r2SCAN with HSE06 band edges gives the point defect Cu_{Ag} in AgCuS (silver copper sulfide) [Pnma] (in the growth that favours it most) a defect formation energy at the valence band maximum (q = 0) of 0.23 eV and a defect formation energy at the valence band maximum (q = -2) of 3.12 eV. When Cu2V2O7 (C2/c) is measured, the bulk modulus is 53.9 GPa (single crystal, single-crystal X-ray diffraction in helium). DFT (r2SCAN) gives Cu2V2O7 (copper pyrovanadate) [C2/c] a bulk elastic modulus of 52 GPa. DFT (r2SCAN) predicts that MgTi2Rh3 [P4/mmm] has a total magnetic moment per atom of 0.00 Bohr magnetons per atom. r2SCAN+rVV10 shifted to the HSE06 gap gives BaTeF [C2/m] an index of refraction along b at a wavelength of 589 nm of 2.18, a refractive index at 589 nm at 27° to the c axis of 2.21 and a 589 nm refractive index along an indicatrix axis inclined at 40° to a of 2.53. r2SCAN+U gives Ba2NiO4 [I4/mmm] an average phonon frequency ⟨ω⟩ of 244 cm^-1, a Debye temperature from the first moment of the phonon density of states of 468 K, a widest phononic band gap of 14 cm^-1, a zero-point energy correction of 45.4 meV atom⁻¹ and an isochoric specific heat capacity (298 K) of 0.385 J/(g K). DFT-PBEsol predicts that PdSi (palladium monosilicide) [Pm-3m] has a density of states N(E) averaged over approximately EF ± 0.2 eV of 0.343 states/eV per atom and a Fermi-surface average of vF of 9.182 10⁵ m/s. DFT (r2SCAN) gives Rh5Zn6 [Immm] a volume-specific absorption cross-section σ_abs/V of a small sphere in H₂O (400–700 nm) of 21 μm²/μm³ and a volume-specific absorption cross-section σ_abs/V of a small sphere in H₂O (700–1350 nm) of 5.6 μm²/μm³. r2SCAN+rVV10 predicts that C14H8CuF4N4O4 [P-1] has a second-order elastic constant C45 of -1.3 GPa, a second-order elastic constant C46 of 1.2 GPa and a second-order elastic constant C56 of -0.6 GPa. DFT (r2SCAN) predicts that BaSrGa4O8 [Imm2] (remark: signs depend on the cell's orientation) has an EO coefficient r42 of -1.23 pm/V, an EO coefficient r13 of -1.18 pm/V, an EO coefficient r33 of 1.16 pm/V, an EO coefficient r51 of -1.07 pm/V and an EO coefficient r23 of -0.82 pm/V. PBE+D3 predicts that A15 Nb3Au has a total magnetic moment per atom of 0.00 Bohr magnetons per atom. DFT (r2SCAN) predicts that Ca4MgAu [C2/c] has an Au 5d orbital occupancy per atom of 9.8 and a DOS-weighted average of E − EF over occupied Au 5d states of -4.94 eV. r2SCAN+rVV10 gives Tl2HgPaBr6 [P1] an absolute local spin moment on Pa including SOC of 0.88 Bohr magnetons and a total spin moment M_spin with spin–orbit coupling (SOC) of 0.93 μB per formula unit. MACE-MPA-0 (machine-learned potential) gives CoNi3Pt2 [P3m1] an arithmetic mean of the Voigt and Reuss shear moduli of 76.10 GPa, an E_VRH of 204.5 GPa, a single-crystal elastic constant C11 of 376.7 GPa, a single-crystal elastic constant C12 of 172.8 GPa, a single-crystal elastic constant C13 of 141.8 GPa and a single-crystal elastic constant C33 of 311.0 GPa. DFT (r2SCAN) gives CaLaH5 [I41md] a distance between the nearest calcium and hydrogen atoms of 2.37 Å, a distance between the nearest lanthanum and hydrogen atoms of 2.40 Å and a H–H nearest-neighbor distance of 2.43 Å. DFT-PBEsol predicts that Na2CaZnF6 [Fm-3m] (remark: without LO-TO splitting) has a highest Γ-point phonon frequency of 541 cm^-1. DFT (r2SCAN) predicts that the (001) surface of Mn2CoAl3 [P4/mmm] (ending in Mn over Al and Co) has an E_vac − EF of 3.59 eV.